Simulation summary

r2SCAN+D3(BJ) run on C6H7N3OS in P21/c, at 3 GPa finished: volume = 8.9 Å³/atom; vs experiment: C6H7N3OS (P21/c) at ambient pressure: volume = 9.96 Å³/atom (294 K, diffraction)
r²SCAN run on Ga2Rh3W in P4/mmm, #123 finished: volume = 13.8 Å³/atom
r²SCAN run on ordered Si0.5Ge0.1Sn0.4 in R3m, #160 finished: volume = 26.0 Å³/atom
GGA-PBEsol run on Fe4Ni2AlGa in P-4m2, 1 + 1 superlattice finished: volume = 11.3 Å³/atom
r²SCAN run on Li6P4W in P6_3mc, #186 finished: volume = 17.6 Å³/atom
AM05 run on BN3Zn3 in P4/mmm, #123 finished: volume = 10.3 Å³/atom
r2SCAN+rVV10 run on Br4P2 in P-1, #2 finished: volume = 30.6 Å³/atom
optPBE-vdW run on Mo2NiPt in I4/mmm, #139 finished: volume = 14.5 Å³/atom
MACE-MPA-0+D3(BJ) (machine-learned potential) run on Hg2MgTe6Zn3 in P3m1, #156 finished: volume = 31.6 Å³/atom
r²SCAN run on CSc3Si in Pm-3m, #221 finished: volume = 17.3 Å³/atom
r2SCAN+rVV10 run on C12H16Br2CuN2O3 in P-1, #2 finished: volume = 10.6 Å³/atom
r²SCAN run on Ni9Sb2Ta in P4/mmm, #123 finished: volume = 12.4 Å³/atom